First-principles data

Neutral In on the Bi site in monoclinic Bi1 In2 Sb1 Te4 in No. 10 (32-atom cell, chemical potentials of the pure elements) was studied in r²SCAN+D3(BJ) (remark: doubtful), where its formation energy equals -0.58 eV.
SrCuScSe3 in P21/m was studied in r2SCAN meta-GGA, where its highest polar longitudinal frequency equals 283 cm-1.
Within r²SCAN+rVV10, monoclinic O15 P5 V1 in No. 7 is found to have an other spins edge below the valence band top of 0.10 eV and an other spins edge above the conduction band bottom of 0.46 eV.
melonite (NiTe2) was studied in r²SCAN+rVV10, where its field gradient Vzz (Ni) equals 0.88 ×10²¹ V/m², its field gradient's asymmetry (Ni) equals 0.00, its quadrupole coupling size (Ni) equals 3.46 MHz, its highest NQR line (Ni) equals 1.73 MHz, its field gradient Vzz (Te) equals 9.79 ×10²¹ V/m² and its field gradient's asymmetry (Te) equals 0.00.
A Cs interstitial in monoclinic CsOH·3H2O in No. 14 was studied in DD-RSH-CAM, where its transition level above valence band (+1/0) equals 9.41 eV and its transition level below conduction band (+1/0) equals 0.12 eV.
A pair made of H in an interstitial position and an Al substitutional on Si in 4H-SiC in No. 186 was studied in r2SCAN meta-GGA, where its transition level above valence band (0/-2) equals 2.15 eV.
tetragonal Br10 O1 Re2 Tl3 in No. 139 was studied in r²SCAN+rVV10, where its volume equals 29.8 Å³/atom.
orthorhombic Ga1 Mg1 S4 Y1 in No. 74 was studied in r2SCAN meta-GGA, where its electrons per atom (filled shells, Y 4d) equals 1.8, its electrons per atom (filled shells, Ga 4s) equals 0.9, its band centre from the valence band top (filled shells, Ga 4s) equals -7.52 eV, its electrons per atom (filled shells, Ga 4p) equals 1.6, its electrons per atom (filled shells, S 3p) equals 4.9 and its band centre from the valence band top (filled shells, S 3p) equals -1.94 eV.
The (311) surface of ZnRuO4 in Cmmm was studied in r2SCAN meta-GGA, where its work function equals 6.26 eV.
tetragonal N1 Nb1 O2 Sr1 in No. 108 (uniaxially strained by -1% along [110]) was studied in r2SCAN meta-GGA, where its lowest optical phonon at the zone centre (negative if imaginary) equals 71.44 cm⁻¹.
rhombohedral Hf1 O1 S1 Ti1 in No. 160 was studied in GGA-PBEsol, where its elastic constant C13 equals 139.9 GPa, its elastic constant C33 equals 297.5 GPa, its elastic constant C44 equals 120.5 GPa, its Drude plasma energy (mean over directions) equals 4.542 eV, its Drude plasma energy (in the basal plane) equals 4.882 eV and its Drude plasma energy (along c) equals 3.772 eV.
trigonal Ga1 Li1 Pd1 in No. 164 was studied in r2SCAN meta-GGA, where its absorption of a small sphere in water (400 to 700 nm) equals 28 μm²/μm³ and its absorption of a small sphere in water (700 to 1350 nm) equals 4.1 μm²/μm³.
Within r2SCAN meta-GGA, amorphous W75Zr25 (remark: a learned potential made the glass) is found to have a density of 14.778 g/cm³, a mean coordination of 12.673, a mean bond length of 2.972 Å and a formation energy of 0.326 eV/atom.
CsPaOBr4 in C2/m was studied in r²SCAN+rVV10, where its energy above hull equals 2 meV/atom, its cohesive energy equals 4.59 eV/atom, its density equals 5.14 g/cm³ and its formation energy with spin-orbit coupling equals -2.258 eV/atom.
tetragonal As2 Mn2 Sr1 in No. 139 (at a pressure of 0.5 GPa) was studied in GGA-PBEsol, where its largest spin moment on one atom equals 3.062 μB. Experimentally, As2 Mn2 Sr1 (trigonal CaAl2Si2-type, P-3m1) at ambient pressure has an ordered moment of 3.6 μB (for Mn, neutron diffraction).
NO2 in P-1 (at 8 GPa) was studied in r²SCAN+D3(BJ), where its lowest optical phonon at the zone centre (negative if imaginary) equals 143.2 cm⁻¹.